orthorhombic B3 Nb1 W2 (space group Cmcm, orthorhombic) / r2SCAN / volume 10.7 Å³/atom
orthorhombic Ag2 Ba1 S4 V1 (space group I222, orthorhombic) / r2SCAN / volume 23.6 Å³/atom
orthorhombic La1 Pd1 (space group Cmcm, orthorhombic) / r2SCAN / volume 25.6 Å³/atom
hexagonal As1 Au1 Ca1 (space group P-6m2, hexagonal) / LDA / volume 21.5 Å³/atom
trigonal Al1 Cu3 P2 (space group P3m1, trigonal) / r²SCAN+rVV10 / volume 15.3 Å³/atom
rhombohedral Ga4 Mg1 Pd2 Sr1 (space group R-3m, rhombohedral) / r2SCAN / volume 19.7 Å³/atom
rhombohedral Hg5 Se4 Te1 (space group R3m, rhombohedral) / PBEsol / volume 30.1 Å³/atom
orthorhombic distrontium cuprate (space group Immm, orthorhombic), (010)-plane biaxial strain: +2% / rMS-RPBEl / volume 15.6 Å³/atom [measured: unstrained Sr2CuO3 (Immm): volume 14.54 Å³/atom (diffraction)]
NbRuSn (space group F-43m) / r2SCAN / volume 19.8 Å³/atom
Mo2O2(PO4)(P2O7) (space group Cc) / r²SCAN+U / volume 15.5 Å³/atom
orthorhombic Mo1 N4 Sr3 (space group Pmn2_1, orthorhombic) / r2SCAN / volume 19.3 Å³/atom [measured: Mo1 N4 Sr3 (C2/c): volume 18.70 Å³/atom (293 K, diffraction)]
monoclinic Pt2 Rh1 W2 (space group C2/m, monoclinic) / r2SCAN / volume 15.0 Å³/atom
Y5Mg16Cu5 (space group Cmcm) / r2SCAN / volume 21.9 Å³/atom
tetragonal Hf1 Pt5 Sn1 (space group P4/mmm, tetragonal) / LDA / volume 16.9 Å³/atom
trigonal Ba24 O72 Se1 Te15 (space group P3m1, trigonal) / r2SCAN / volume 15.2 Å³/atom
Fr2Na3Br5 (space group C2/m) / r2SCAN / volume 36.3 Å³/atom
hexagonal Cl3 La3 O6 Re1 (space group P6_3/m, hexagonal) / r2SCAN / volume 16.2 Å³/atom
triclinic C18H14O2S2 (space group P-1, triclinic), 4 GPa / PET-MAD-S 1.6+D3(BJ) (machine-learned potential) / volume 8.5 Å³/atom [measured: C18H14O2S2 (P-1) at ambient pressure: volume 10.94 Å³/atom (293 K, diffraction)]
tetragonal Bi3 Ca1 Pd4 Sr2 (space group P-4m2, tetragonal) / r²SCAN+rVV10 / volume 25.2 Å³/atom
rhombohedral Cs2 H6 O6 Pb1 (space group R-3, rhombohedral) / r2SCAN / volume 13.3 Å³/atom
tetragonal Au2 Pd1 Sn1 (space group I-4m2, tetragonal) / r2SCAN / volume 17.8 Å³/atom
tetragonal Mo5 V1 W2 (space group I4/mmm, tetragonal) / r2SCAN / volume 15.4 Å³/atom
Y6AlGaSe4 (space group C2/m) / SCAN+rVV10 / volume 24.5 Å³/atom
gallium antimonide-I, (110)-plane biaxial strain: -3% / r²SCAN+D4 / volume 27.3 Å³/atom